orthorhombic ordered CaMg0.5Zn0.5Ga2Al (C222) by DFT (r2SCAN) → formation energy -0.42 eV per atom
tetragonal AlCd2AgS4 (I-42m), free holes by r²SCAN + spin-orbit coupling → Seebeck coefficient at 300 K (doping 1e+18 per cm³) 732 μV/K, Seebeck coefficient at 300 K (doping 1e+19 per cm³) 534 μV/K, Seebeck coefficient at 300 K (doping 1e+20 per cm³) 339 μV/K, Seebeck coefficient at 300 K (doping 1e+21 per cm³) 159 μV/K
monoclinic Pt2Pd3Fe2 (C2/m) by DFT (r2SCAN) → magnetisation 0.96 T, spin polarisation at Fermi level -63 %
chalcopyrite Ga0.5Al0.5As (I-42d), Si atom occupying an Al lattice site by r²SCAN with HSE06 band edges → transition level above valence band (+1/0) 1.90 eV, transition level below conduction band (+1/0) 0.17 eV, transition level above valence band (0/-1) 2.03 eV, transition level below conduction band (0/-1) 0.05 eV
bct Sn (I4/mmm) by DFT (r2SCAN) → theoretical band gap with spin-orbit coupling 0.00 eV [lab value: Sn (Fd-3m): band gap 0 eV (at an unstated temperature)]
monoclinic Ag2SbTeSe4 (C2/c) by DFT (r2SCAN) → volume 24.3 Å³ per atom
trigonal Cd2MgSe3 (P-3m1) by PET-OMAD-S (machine-learned potential) → shear modulus (Hill average) 33.19 GPa, Young's modulus (Hill average) 85.52 GPa, elastic constant C11 110.6 GPa, elastic constant C12 43.41 GPa, elastic constant C13 48.19 GPa, elastic constant C33 105.0 GPa
2H-WS2 (P63/mmc), F atom occupying a S lattice site by DD-RSH-CAM → transition level above valence band (+1/0) 0.66 eV, transition level below conduction band (+1/0) 0.96 eV, transition level above valence band (0/-1) 1.41 eV, transition level below conduction band (0/-1) 0.21 eV
orthorhombic AuYb(0 0 1) (Pnma), AuYb termination above AuYb by DFT (r2SCAN) → outer atoms move out from slab middle (Au) -0.15 Å, outer atoms move out from slab middle (Yb) -0.06 Å
tetragonal ordered Mg0.25Zn0.75Te (I-42m) by r²SCAN+rVV10 → lattice thermal conductivity along a at 300 K by the Boltzmann equation in r2SCAN 13.15 W/(m K), lattice thermal conductivity along b at 300 K by the Boltzmann equation in r2SCAN 13.15 W/(m K), lattice thermal conductivity along c at 300 K by the Boltzmann equation in r2SCAN 12.75 W/(m K), free path beyond which half of the heat is carried at 300 K by the Boltzmann equation in r2SCAN 403.4 nm, mean lattice thermal conductivity with one isotope of each element at 300 K by the Boltzmann equation in r2SCAN 13.41 W/(m K), share of the heat-carrying phonons' scattering that is by four-phonon collisions at 300 K by the Boltzmann equation in r2SCAN 21.0 %
Y0.6Ga0.4O1.5/Ge by r²SCAN with hybrid band edges (remark: a learned potential made the glass; this method failed its lab check) → electron barrier 1.95 eV, hole barrier 2.913 eV
tetragonal Ni2Sc5As (I4/mcm) by DFT (r2SCAN) → mean Bader basin volume (Sc) 13.0 Å³, mean Bader basin volume (Ni) 24.9 Å³, mean Bader basin volume (As) 32.0 Å³